Computed values

Cu1 Ga2 Li1 Te4 (space group I-4)
functional: PBEsol
remark: doubtful
direction-averaged optical dielectric constant: 10.69
long-wavelength index of refraction (isotropic average): 3.269

Cl1 Se1 Sn1 Tl1 (space group Pmmn)
functional: HSE06
computed minimum direct energy gap: 1.31 eV

PaIr3 (space group Pm-3m)
functional: r²SCAN
heat of formation: -0.89 eV per atom

U2 V1 (space group P6/mmm)
functional: r²SCAN
shear modulus: 144.6 GPa
E: 341 GPa

Hg1 K2 Se2 (space group Ibam), nonmagnetic calculation
functional: r2SCAN+rVV10
heat of formation: -0.98 eV per atom

(110)-oriented zinc-blende AlSb surface
functional: HSE06, with the vacuum from r2SCAN+rVV10
surface ionization potential from the HSE06 hybrid functional: 5.21 eV
surface hybrid-functional (HSE06) electron affinity at the most stable facet: 3.45 eV
lab value: surface ionisation energy = 5.22 eV (single crystal, (110) face, 2e+17 carriers per cm³, 300 K, p-type, photoemission threshold), surface electron affinity = 3.6 eV ((110) face, photoelectric threshold minus the band gap)

FeOF (space group P1)
functional: r2SCAN+U
density: 4.51 g cm⁻³
formation energy ΔE_cp relative to the most competing phases: 28 meV atom⁻¹
lab value: FeOF (rutile, P42/mnm): density = 4.53 g/cm³ (directly observed density)

O3-NaRhO2 (space group R-3m), temperature: 300
functional: Boltzmann equation in PBEsol
PBEsol-BTE ⟨κ_lat⟩ at room temperature: 34.89 W m⁻¹ K⁻¹

Ac1 Cl6 Cs2 Na1 (space group Fm-3m)
functional: r2SCAN+rVV10
heat of formation: -2.52 eV per atom

Ba2 O2 Te1 Zn1 (space group P4/mmm)
functional: r2SCAN+rVV10
density: 6.33 g cm⁻³
formation energy ΔE_cp relative to the most competing phases: 60 meV atom⁻¹
cohesive energy (E_coh): 4.57 eV per atom

Br3 Ge4 I1 Te2 (space group R3m)
functional: r2SCAN+rVV10
magnetization M: 0.00 Bohr magnetons per atom

rutile MgF2 (space group P42/mnm), at 6 GPa
functional: PBE
average volume per atom: 10.7 A^3/atom
lab value: MgF2 (P42/mnm) at ambient pressure: volume = 10.73 Å³/atom (diffraction)

Ba2 Cl1 Cs1 Ge1 S4 (space group P21/c)
functional: r2SCAN, of the electrons alone, at long wavelengths
double refraction: 0.029
refractive index: 2.041

Nb1 Ta3 (space group P4/mmm)
functional: PBEsol
Debye temperature (elastic): 265.7 K
lab value: Nb0.25Ta0.75 (alloy, Im-3m): Debye temperature = 260 K

HgZn2SSe2 (space group I-4m2)
functional: HSE06@PBE
computed band gap E_g: 1.38 eV

Cs1 Cu3 Te2 (space group P-3m1)
functional: HSE06
computed minimum direct energy gap: 2.03 eV